rhombohedral Hf3Zr3PtNi intermetallic in R3 was studied in HSE12s+SOC, where its calculated energy band gap equals 0.0 eV.

Within HSE06, monoclinic Cs2HgSnS4 (cesium mercury tin sulfide) in C2/c is found to have a calculated energy band gap of 2.3 eV.

triclinic C14H18ClCuN4S2 in P-1 was studied in r2SCAN+rVV10, where its per-atom electron population of the occupied N(2p) states equals 3.6, its DOS-weighted average of E − E_VBM over occupied N 2p states equals -6.29 eV, its per-atom electron population of the occupied H(1s) states equals 0.6, its DOS-weighted average of E − E_VBM over occupied H 1s states equals -7.10 eV, its per-atom electron population of the occupied Cu(3d) states equals 9.7 and its DOS-weighted average of E − E_VBM over occupied Cu 3d states equals -1.02 eV.

Within r2SCAN, orthorhombic Mn2FeCoP2 (manganese iron cobalt phosphide) in Pmc2_1 is found to have a bulk modulus K of 154 GPa.

Sr4BiS2 in Cmcm was studied in r2SCAN+rVV10, where its per-atom electron population of the occupied Bi(6s) states equals 1.8, its DOS-weighted average of E − E_VBM over occupied Bi 6s states equals -10.26 eV, its per-atom electron population of the occupied Bi(6p) states equals 4.9, its DOS-weighted average of E − E_VBM over occupied Bi 6p states equals -1.72 eV, its per-atom electron population of the occupied S(3p) states equals 5.4 and its DOS-weighted average of E − E_VBM over occupied S 3p states equals -3.81 eV.

Within r2SCAN, tetragonal Cu2AlBSe4 in I-4 is found to have an electronic contribution to the dielectric constant of 7.82, an ionic dielectric constant ε_ion of 1.65, an index of refraction of 2.80, a linear birefringence of 0.016, a reflectance R (hν < E_g) of 0.224 and an electronic polarizability α_e of 25.5 Å³ per formula unit.

tetragonal La2CoRhN (lanthanum cobalt rhodium nitride) in P4/mmm was studied in r2SCAN, where its per-atom electron population of the occupied La(5d) states equals 2.0, its mean energy of the filled lanthanum 5d states measured from the Fermi level equals -2.30 eV, its per-atom electron population of the occupied La(4f) states equals 0.2, its mean energy of the filled lanthanum 4f states measured from the Fermi level equals -1.88 eV, its per-atom electron population of the occupied Co(3d) states equals 7.5 and its mean energy of the filled cobalt 3d states measured from the Fermi level equals -2.34 eV.

WVN2 in P-6 was studied in LDA (VWN), where its calculated energy band gap equals 0.0 eV.

trirutile ZnTa2O6 (under uniaxial strain of +1.5% in the [001] direction) was studied in DD-r2SCANH, where its calculated energy band gap equals 5.0 eV. When unstrained ZnTa2O6 (Pbcn) is measured, the band gap is 4.36 eV.

Within optB86b-vdW, cubic Pt7Al intermetallic in Fm-3m is found to have a longitudinal sound speed in the polycrystalline material of 4.254 km s⁻¹, a transverse sound velocity v_t of the polycrystalline aggregate of 1.904 km s⁻¹ and a Debye temperature derived from elastic moduli of 258.3 K.

Zr incorporated on the Y sublattice (Zr_Y) in monoclinic Y(CN2)F in P2_1/m (chemical potentials set by the host's decomposition products) was studied in r2SCAN with HSE06 band edges, where its formation energy at the VBM for charge state +1 equals -0.38 eV, its formation energy at the VBM for charge state 0 equals 2.88 eV and its formation energy at the VBM for charge state -1 equals 7.29 eV.

Within r2SCAN, Ra3OsO6 in I4/m is found to have a magnitude of the Os spin magnetic moment with spin-orbit coupling of 0.80 Bohr magnetons.

Cs3La2NpS6 in C2/m was studied in r2SCAN+rVV10, where its m_h* along a equals 21 m_e and its effective hole mass parallel to b equals 26 m_e.

Sr3ScZn4 in P4/mmm was studied in r2SCAN, where its spectral reflectance R(λ) at 450 nm equals 53 %, its spectral reflectance R(λ) at 550 nm equals 51 %, its spectral reflectance R(λ) at 633 nm equals 53 % and its spectral reflectance R(λ) at 650 nm equals 54 %.

TlSO3Cl in R-3m was studied in HSE06, where its calculated min. direct gap equals 5.07 eV, its calculated energy gap including spin-orbit interaction equals 4.87 eV and its calculated min. direct gap (incl. SOC) equals 4.94 eV.

Hole carriers in orthorhombic MgZr2O5 (magnesium zirconium oxide) in Cmcm was studied in HSE06 + SOC, where its (S²σ/τ)_max at T = 300 K equals 18 ×10¹⁰ W/(m K² s), its (S²σ/τ)_max at T = 600 K equals 38 ×10¹⁰ W/(m K² s) and its (S²σ/τ)_max at T = 900 K equals 45 ×10¹⁰ W/(m K² s).

Within PBE0, Ta on Hf's site next to Y on Zr's site in HfZrO4 in Pc (an ordered alloy) (remark: some electrons of Ta_Hf–Y_Zr(-4) may be the host's own; some electrons of Ta_Hf–Y_Zr(-5) may be the host's own; Ta_Hf–Y_Zr(-5) may not be converged) is found to have a transition level (5−/4−) above E_v of 5.91 eV.

Within AM05, tetragonal BaScAu2 intermetallic in P4/mmm is found to have a formation energy from the elements of -0.6 eV/atom.

The (100) surface of alpha-AgF2 in Pbca (ending in half a plane of F over half a plane of Ag, F, half a plane of F and Ag, from the bulk band edges) was studied in r2SCAN, where its surface ionization potential (IP) equals 7.3 eV.

Within r2SCAN, orthorhombic WCoB (tungsten cobalt boride) in Pnma is found to have a (ρλ)_max (worst transport axis) of 53.9 ×10⁻¹⁶ Ω m².

Within r2SCAN+U, monoclinic CsV2P5O16 in Pc is found to have a net magnetic moment μ of 0.2 Bohr magnetons per atom.

monoclinic Bi2Se3 (bismuth selenide) in C2/m (without spin polarization) was studied in r2SCAN+D4, where its volume equals 30 A^3/atom. When Bi2Se3 (R-3m) is measured, the volume is 28.38 Å³/atom (diffraction).

Within r2SCAN, Sc2ZrNiAg2Al3 in Amm2 is found to have a real relative permittivity (n² − k²) at 633 nm of -2.1 and an imaginary part of the dielectric constant at a wavelength of 633 nm of 17.

orthorhombic Hf2CoN (hafnium cobalt nitride) in Cmcm was studied in rVV10, where its calculated energy band gap equals 0.0 eV.